Calculated properties

With r2SCAN meta-GGA, we obtain for Mn4Rh3Pt in I4/mmm a computed band gap of 0.00 eV.

With HSE06 hybrid DFT, we obtain for Cs3Mg2Br7 in I4/mmm a computed band gap of 4.48 eV.

With r2SCAN+rVV10, we obtain for C32H34B2N4O4 in P-1 a computed band gap of 1.03 eV.

With HSE03, we obtain for BaSr3Pd in I4mm a computed band gap of 0.00 eV.

Calculations on Y2BiTe in R-3m with r2SCAN+rVV10 yield a computed band gap of 0.00 eV.

In experiments on MnBr2 (P-3m1), the band gap is 4.4 eV (film, 1 layer, 1.7 K, scanning tunnelling spectroscopy). With r2SCAN meta-GGA, we obtain for manganous bromide in P-3m1 a computed band gap of 3.12 eV.

With HSE06 hybrid DFT, we obtain for PaIO6 in R-3 a computed band gap of 4.10 eV.

Calculations on YGaSnSi in P4/mmm (+2% biaxial strain in the (110) plane) with HISS yield a computed band gap of 0.00 eV.

Calculations on Ag2CuGeS4 in I-4 (on the lattice of Ag2CuSiS4) with HSE06 hybrid DFT yield a computed band gap of 0.00 eV.

With DFT (PBEsol), we obtain for the Sc4FeZn3(110) surface in P4/mmm (9.1 Å film) a computed band gap of 0.00 eV.

In experiments on Zn0.75Mg0.25S (alloy, P63mc), the band gap is 3.95 eV (film, 300 K, optical transmission). Calculations on MgZn3S4 in P-43m (-1.5% biaxial strain in the (001) plane) with M06-HF yield a computed band gap of 8.47 eV.

Calculations on RuNb2Cr2N5 in Imm2 with PBEsol+DMFT yield a computed band gap of 0.00 eV.

As measured, Sn3O4 (phase not stated) has an optical gap of 2.62 eV (hydrothermally grown microspheres). With HSE06 hybrid DFT, we obtain for tritin tetraoxide in P42/mbc a computed band gap of 2.35 eV.

With LC-ωPBE, we obtain for LiAg2Al3Te6 in P31m a computed band gap of 5.14 eV.

With HSE06 hybrid DFT, we obtain for Y5Nb2O12 in C2/m a computed band gap of 1.70 eV.

Calculations on Ba3AlHO4 in Pnma with HSE06 hybrid DFT yield a computed band gap of 5.31 eV.